Values from experiment

When ZnGa2O4 (cubic spinel, Fd-3m, Z = 8, powder, x-ray diffraction) is measured, the volume of the unit cell is 579.1 Å³.
Researchers measured C7H7Cl2NO2S (P-1, Z = 2, 299 K, diffraction) and found that its volume of the unit cell is 480.6 Å³.
Researchers measured LiGaSe2 (I-42d, 16 atoms per cell, powder X-ray diffraction) and found that its volume of the unit cell is 368.5 Å³.
Researchers measured Ni2SiO4 (spinel, Fd-3m, 56 atoms per cell, X-ray powder diffraction) and found that its volume of the unit cell is 520.2 Å³.
Researchers measured PdSe2 (Pbca, 12 atoms per cell, diffraction) and found that its volume of the unit cell is 254.5 Å³.
When Si3N4 (nierite (α), P31c, Z = 4, electron diffraction) is measured, the volume of the unit cell is 291.1 Å³.
Researchers measured PrRhO3 (Pnma, 20 atoms per cell, 294 K, diffraction) and found that its volume of the unit cell is 242.6 Å³.
When KNaFeSi4O10 (P-1, 34 atoms per cell, diffraction) is measured, the volume of the unit cell is 469.1 Å³.
Researchers measured WSe2 (hexagonal, P63/mmc, Z = 2) and found that its volume of the unit cell is 121.4 Å³.
When CoS (B8, P63/mmc, Z = 2) is measured, the volume of the unit cell is 51.15 Å³.
Researchers measured EuMgNiH4 (P213, Z = 4, diffraction) and found that its volume of the unit cell is 321.2 Å³.
When Ca3MgSi2O8 (P21/c, 56 atoms per cell, diffraction) is measured, the volume of the unit cell is 654 Å³.